zincblende magnesium sulfide
functional: GGA-PBEsol
bulk modulus: 58 GPa
measured: MgS (Fm-3m): bulk modulus 78.9 GPa

Si2GeN4 (0 1 0) [P21/m], 7.4 Å film
functional: HSE06@PBE
surface ionization energy: 6.71 eV

diamond (carbon), at 6 GPa
functional: GW (G₀W₀@PBE)
theoretical smallest direct gap: 7.404 eV
measured: C (Fd-3m) at ambient pressure: smallest direct gap 7.3 eV (ultraviolet reflectance with Kramers-Kronig analysis)

KNbO2F [P4/mmm]
functional: r2SCAN+rVV10
least plasma energy over polarisations: 0.15 eV
share of sunlight that a flat surface absorbs: 47 %
plasmonic quality −ε1/ε2 at 633 nm: 3.26
reflectance at 633 nm: 56 %
transmittance of daylight through a film 10 nm thick: 98 %
contrast of the reflectance between polarisations at 633 nm: 81 points

Gd2NH3 [P-3m1]
functional: r²SCAN
formation energy: -1.05 eV/atom

YNi4Cd [F-43m]
functional: r²SCAN
formation energy: -0.31 eV/atom

BaGaBO4 [P-6], temperature: 300
functional: Boltzmann equation in PET-OMat (on a structure that the potential relaxed and DFT didn't)
mean lattice thermal conductivity at 300 K by the Boltzmann equation in a learned potential: 2.70 W/(m K)
lattice thermal conductivity in its best direction at 300 K by the Boltzmann equation in a learned potential: 3.70 W/(m K)
lattice thermal conductivity in its worst direction at 300 K by the Boltzmann equation in a learned potential: 2.10 W/(m K)
ratio of the best direction's lattice thermal conductivity to the worst's at 300 K by the Boltzmann equation in a learned potential: 1.74
mean lattice thermal conductivity with one isotope of each element at 300 K by the Boltzmann equation in a learned potential: 2.70 W/(m K)
mean width of the phonons, as a share of their frequency, at 300 K by the Boltzmann equation in a learned potential: 5.6 %

Cd3UO6 [P21/c], temperature: 300
functional: Boltzmann equation in PET-OMat, on a structure that the potential relaxed and DFT didn't
share of the lattice thermal conductivity that is tunnelling between modes at 300 K by the Boltzmann equation in a learned potential: 26 %
share of the heat-carrying phonons' scattering that is by four-phonon collisions at 300 K by the Boltzmann equation in a learned potential: 14 %
free path beyond which half of the heat is carried at 300 K by the Boltzmann equation in a learned potential: 5.2 nm